Compound; Symmetry; Theory; Remark; Ratio of bulk modulus to shear modulus; Longitudinal sound velocity [km/s]; Transverse elastic wave velocity vt [km/s]; Average sound speed v_avg [km/s]; ΘD [K]; Glass limit of κ_lat [W/m-K]; measured
La2MnCrO6; P-1; r2SCAN+U; -; 2.03; 6.47; 3.53; 3.94; 511; 1.4; -
Ba2AuSn; P4/mmm, No. 123; r2SCAN; metallic, and in good metals electrons carry most of the heat; 1.90; 2.78; 1.54; 1.72; 157; 0.31; -
K2AlF5·H2O; Cmcm, No. 63; r2SCAN; -; 2.23; 3.99; 2.11; 2.36; 305; 0.86; -
CsCa(NO2)3; R3, No. 146; r2SCAN; -; 2.06; 3.96; 2.15; 2.40; 287; 0.74; -
Nb6Ni7 mu phase; -; r2SCAN; metallic, and in good metals electrons carry most of the heat; 2.06; 6.21; 3.37; 3.76; 468; 1.3; -
La2PtSi2; C2/m; r2SCAN; metallic, and in good metals electrons carry most of the heat; 1.93; 4.24; 2.35; 2.61; 271; 0.60; -
Y3In5S12; P21/m, No. 11; r2SCAN; -; 2.41; 4.71; 2.43; 2.73; 287; 0.67; -
BiCd2O2(AsO4); Cmc21, No. 36; r2SCAN; -; 2.59; 3.83; 1.93; 2.17; 267; 0.73; -
Rh7Bi4S4; C2/m, No. 12; r2SCAN; metallic, and in good metals electrons carry most of the heat; 3.79; 4.14; 1.83; 2.06; 229; 0.60; Debye temperature = 196 K (monoclinic, single crystal, calorimetric, low-temperature specific heat)
AlGeSe; R-3m, No. 166; r2SCAN+rVV10; -; 1.64; 4.09; 2.37; 2.63; 271; 0.59; -
SnTaSe4; C2/m, No. 12; r2SCAN+rVV10; metallic, and in good metals electrons carry most of the heat; 1.53; 3.06; 1.81; 2.01; 204; 0.43; -
Ce2SbON; I-4m2, No. 119; r2SCAN; -; 2.22; 4.28; 2.27; 2.54; 278; 0.66; -